Simulation summary

| Formula | Symmetry | Case | Theory | Remark | Result | experimental value |
|---|---|---|---|---|---|---|
| NaTiGe(PO4)3 | R-3 | - | HSE06 hybrid DFT | - | calculated Eg (direct) 4.93 eV; calculated band gap with SOC 4.92 eV | - |
| Na2ZnSnS4 | I-4 | - | HSE06 hybrid DFT | - | calculated Eg (direct) 3.10 eV | band gap 3.1 eV (tetragonal) |
| CaSmAlSiO6 | R3 | - | HSE06 hybrid DFT | 4f levels left out | calculated Eg (direct) 6.55 eV | - |
| Tl4PbTe3 | I4/mcm | - | r2SCANh | - | calculated Eg (direct) 0.75 eV; crystallographic density Dx 8.75 g/cc; formation energy ΔEcp relative to the most competing phases -14 meV atom⁻¹ | band gap 0.19 eV (tetragonal, single crystal, ellipsometry / UV-vis diffuse reflectance), density 9.07 g/cm³ (tetragonal, experimental density) |
| Li2AgTcCl8 | C2/m | - | r2SCAN meta-GGA | - | calculated Eg (direct) 0.47 eV | - |
| Rb2NaHoF6 | I4/m | - | HSE06 hybrid DFT | 4f levels left out | calculated Eg (direct) 8.89 eV | - |
| (NH4)3Fe(PO3F)2F2 | P21/m | - | HSE06 hybrid DFT | - | calculated Eg (direct) 4.24 eV | - |
| Mg6TiO8 | Fm-3m | - | r2SCAN meta-GGA | - | calculated Eg (direct) 4.19 eV | - |
| HfP2S6 | P42/m | - | HSE06 hybrid DFT | - | calculated Eg (direct) 3.07 eV; calculated band gap with SOC 2.70 eV; calculated direct gap Eg,dir with spin-orbit coupling included 3.06 eV | - |
| Ca2FeAl2Si3O13 | P21/m | - | HSE06 hybrid DFT | - | calculated Eg (direct) 1.93 eV | - |
| CdBe4Te5 | I-4m2 | - | HSE06 hybrid DFT | - | calculated Eg (direct) 2.48 eV | - |
| CaSi2B2O8 | P-1 | - | GW (G0W0 from r2SCAN) | - | calculated Eg (direct) 10.16 eV; quasiparticle weight at the valence band maximum 0.82; quasiparticle residue at the bottom of the conduction band 0.86 | - |
| CaCdSe2 | R-3m | - | HSE06 hybrid DFT | - | calculated Eg (direct) 2.72 eV | - |
| AgV4O10 | P1 | - | HSE06 hybrid DFT | - | calculated Eg (direct) 1.55 eV | - |
| TlCaScBr6 | P-31c | - | HSE06 hybrid DFT | - | calculated Eg (direct) 3.88 eV; calculated band gap with SOC 3.67 eV; calculated direct gap Eg,dir with spin-orbit coupling included 3.75 eV | - |
| KLiPaSe3 | Cmcm | - | HSE06 hybrid DFT | - | calculated Eg (direct) 2.38 eV | - |
| Rb2XeF8 | Imm2 | - | HSE06 hybrid DFT | - | calculated Eg (direct) 4.53 eV; calculated band gap with SOC 4.11 eV; calculated direct gap Eg,dir with spin-orbit coupling included 4.24 eV | - |
| paraelectric lead bismuth niobate | - | - | HSE06 hybrid DFT | - | calculated Eg (direct) 3.51 eV; calculated band gap with SOC 2.36 eV; calculated direct gap Eg,dir with spin-orbit coupling included 3.54 eV | PbBi2Nb2O9 (Cmc21): band gap 2.88 eV |
| NaCu2UBr8 | P-1 | - | HSE06 hybrid DFT | - | calculated Eg (direct) 1.42 eV | - |
| YOsO4 | Pc | - | HSE06 hybrid DFT | - | calculated Eg (direct) 2.20 eV; crystallographic density Dx 7.84 g/cc; formation energy ΔEcp relative to the most competing phases 68 meV atom⁻¹ | - |
| Tl4PoSe4 | C2/m | - | HSE06 hybrid DFT | - | calculated Eg (direct) 0.87 eV; calculated band gap with SOC 0.00 eV | - |
| beta-NaFeO2-type zinc germanium nitride | - | at the r2SCAN geometry | an optimally tuned hybrid with spin-orbit coupling | - | calculated Eg (direct) 3.54 eV | band gap 3.3 eV (orthorhombic, direct) |
| AgMnF4·4H2O | P21/m | - | HSE06 hybrid DFT | - | calculated Eg (direct) 1.79 eV | - |
| Ba2Mn2NpN6 | R-3m | - | HSE06 hybrid DFT | - | calculated Eg (direct) 0.51 eV | - |
| C5H8O3S | P-1 | - | HSE06 hybrid DFT | - | calculated Eg (direct) 5.55 eV; calculated band gap with SOC 5.48 eV | - |
| CdRe2O8 (cadmium perrhenate) | Pa-3 | - | HSE06 hybrid DFT | - | calculated Eg (direct) 6.04 eV; crystallographic density Dx 4.90 g/cc; formation energy ΔEcp relative to the most competing phases 9 meV atom⁻¹ | CdRe2O8 (phase not stated): density 5.99 g/cm³ |
| Cs2HgSiCl6 | Fm-3m | - | HSE06 hybrid DFT | - | calculated Eg (direct) 3.22 eV; calculated band gap with SOC 2.67 eV; calculated direct gap Eg,dir with spin-orbit coupling included 3.20 eV | - |
| RbTl2ReF8 | P2/m | - | HSE06 hybrid DFT | - | calculated Eg (direct) 1.81 eV | - |
| Tl5YF8 | I-4 | - | r2SCAN meta-GGA | - | calculated Eg (direct) 3.50 eV; calculated band gap with SOC 3.29 eV | - |
| Na2SrIrO4 | I-4m2 | - | r2SCAN meta-GGA | - | calculated Eg (direct) 1.13 eV; calculated band gap with SOC 0.95 eV | - |
| K2Hg(CN)4 | Fd-3m | - | LAK | - | calculated Eg (direct) 6.32 eV | - |
| Zn2SnSiN4 | Pc | - | HSE06 hybrid DFT | - | calculated Eg (direct) 3.00 eV | - |